Formula	Symmetry	System	expt.	Method	Calculated band gap E_g [eV]
MoNi₁₂Sb₃	P4/mmm, tetragonal	-	-	r2SCAN	0.0
AgMnV2O7	C2	-	-	HSE06	1.8
BaGe₂Ni₂Si₂SrZn₂	P2, monoclinic	superlattice, 2/2 stacking	-	HSE06	0.0
AgLaOSe (101)	P4/nmm, tetragonal	11.2 Å thick	-	HISS+SOC	2.2
BaZn2As2	P-3m1	-1% biaxial strain in the (0001) plane	unstrained BaZn2As2 (tetragonal ThCr2Si2-type (beta), I4/mmm): band gap 0.23 eV (ceramic, four-probe dc conductivity)	HSE06	0.8
Co₃Fe₃Pt₄	P3m1, trigonal	-	-	rVV10	0.0
Al₃BNP₃	Cm, monoclinic	at 6 GPa	-	HSE06	0.7
Cu₂I₄LiNa	I4̄2m, tetragonal	-	-	HSE06	3.4
Al₆Ca₃LiO₁₂	R3m, rhombohedral	-	-	r2SCAN	0.4
In2NbO5	C2/c	-	-	r2SCAN	2.2
Co₂ErZr	Fm3̄m, cubic	-3% isotropic strain within the (110) plane	-	r2SCAN	0.0
CuSScTe	P3m1, trigonal	-	-	r2SCAN+rVV10	0.6